We ran DFT (r2SCAN) on LiYO2 [R-3m, rhombohedral] and found that its calculated VBM–CBM gap is 4.99 eV.
When LiZnAs (F-43m) is measured, the band gap is 1.5 eV (direct). We ran HSE06@PBE on half-Heusler LiZnAs [F-43m, cubic] and found that its calculated VBM–CBM gap is 1.55 eV.
When HAsO2 [Pna2_1, orthorhombic] is calculated with hybrid DFT (HSE06), the calculated VBM–CBM gap is 5.16 eV.
When SrIr2P2 [P3_221, trigonal] is calculated with hybrid DFT (HSE06), the calculated VBM–CBM gap is 0.62 eV.
In experiments on unstrained RbI (rocksalt, Fm-3m), the band gap is 6.1 eV. When RbI [Fm-3m, cubic] (lattice parameters set to KI values) is calculated with GW (G₀W₀@PBE), the calculated VBM–CBM gap is 6.35 eV.
Experiment gives Nb (Im-3m) a band gap of 0 eV (a metal, no gap). When Nb [Im-3m] is calculated with DFT (r2SCAN), the calculated VBM–CBM gap is 0.00 eV.
We ran hybrid DFT (HSE06) on Tl2TaNbO6 [P4/mmm, tetragonal] (+3% strain applied along the [110] axis) and found that its calculated VBM–CBM gap is 0.57 eV.
When Ba3Sr2Cl9 [P21/m] (no spin) is calculated with r2SCAN+rVV10, the calculated VBM–CBM gap is 0.00 eV.
We ran DD-r2SCANH with spin-orbit coupling on Ba2BiSbO6 [R-3, rhombohedral] and found that its calculated VBM–CBM gap is 3.27 eV.
When Ca6SiN2Se [Cmmm, orthorhombic] is calculated with DD-r2SCANH with spin-orbit coupling, the calculated VBM–CBM gap is 1.14 eV.
We ran hybrid DFT (HSE06) on Li11MoTc9O40 [Amm2, orthorhombic] and found that its calculated VBM–CBM gap is 3.83 eV.
We ran GW (G₀W₀@PBE) on Ca3NSb [Pm-3m, cubic] (+1.6% strain applied along the [001] axis) and found that its calculated VBM–CBM gap is 1.11 eV.
Measurements on Ca2MgSi2O7 (P-421m) find an optical gap of 7.0 eV (roughly, between 10 K and room temperature, from the excitation spectra of Eu²⁺). When akermanite Ca2MgSi2O7 is calculated with DFT (r2SCAN), the calculated VBM–CBM gap is 5.23 eV.
We ran hybrid DFT (HSE06) on SrZnCl4 [I41/a] and found that its calculated VBM–CBM gap is 5.96 eV.
In experiments on GaN (hexagonal, P63mc), the band gap is 3.44 eV (298 K). We ran DFT (r2SCAN) on rock-salt GaN and found that its calculated VBM–CBM gap is 1.11 eV.
When ordered Hf0.5Zr0.5O2 [P-4m2, tetragonal] is calculated with DD-r2SCANH with spin-orbit coupling, the calculated VBM–CBM gap is 6.70 eV.
When TaCl4 [C2/m, monoclinic] is calculated with DD-r2SCANH with spin-orbit coupling, the calculated VBM–CBM gap is 3.03 eV.
We ran DD-r2SCANH on Na2LiPO4 [Pmn21] and found that its calculated VBM–CBM gap is 8.91 eV.
When CsBF4 [F-43m, cubic] is calculated with DFT (r2SCAN), the calculated VBM–CBM gap is 8.24 eV.
As measured, NbN (Fm-3m) has a band gap of 0 eV (a metal, no gap). We ran PBE+rVV10L on WC-type NbN [P-6m2] and found that its calculated VBM–CBM gap is 0.00 eV.
We ran hybrid DFT (HSE06) on Sr3NbAs3O [Pnma, orthorhombic] and found that its calculated VBM–CBM gap is 1.76 eV.
We ran HSE06+D3(BJ) on AgCu5I6 [Pm] (-0.75% uniaxial strain along [010]) and found that its calculated VBM–CBM gap is 2.50 eV.
Experimentally, ZnSe (P63mc) has a band gap of 2.8 eV (wurtzite). When wurtzite ZnSe [P63mc] is calculated with RPBE, the calculated VBM–CBM gap is 1.22 eV.
When a (110)-oriented TiCoCuAl surface [P4mm, tetragonal] (5.9 Å slab) is calculated with RPBE, the calculated VBM–CBM gap is 0.00 eV.
When K2CaMgF6 [Fm-3m, cubic] is calculated with HSE06@PBE, the calculated VBM–CBM gap is 9.00 eV.
We ran GW (G₀W₀@PBE) on YScAlN3 [P3m1, trigonal] ((0001) biaxial strain, ε = -3%) and found that its calculated VBM–CBM gap is 0.86 eV.
We ran hybrid DFT (HSE06) on NaGa(SeO3)2 [Pnma, orthorhombic] and found that its calculated VBM–CBM gap is 5.05 eV.
When MgBe2O3 [Pca2_1, orthorhombic] is calculated with hybrid DFT (HSE06), the calculated VBM–CBM gap is 6.61 eV.
When a sheet of TlGaSeTe [P3m1] (1 layer) is calculated with PBE+D3(BJ), the calculated VBM–CBM gap is 1.29 eV.
We ran DFT (r2SCAN) on Ru3As2P4 [Pnnm, orthorhombic] and found that its calculated VBM–CBM gap is 0.57 eV.
When TiZr2N3 [P-3m1, trigonal] (lattice parameters set to HfZr2N3 values) is calculated with DFT (PBE), the calculated VBM–CBM gap is 0.00 eV.
When CaSn2Ge2 [P-3m1, trigonal] is calculated with DFT (PBEsol), the calculated VBM–CBM gap is 0.00 eV.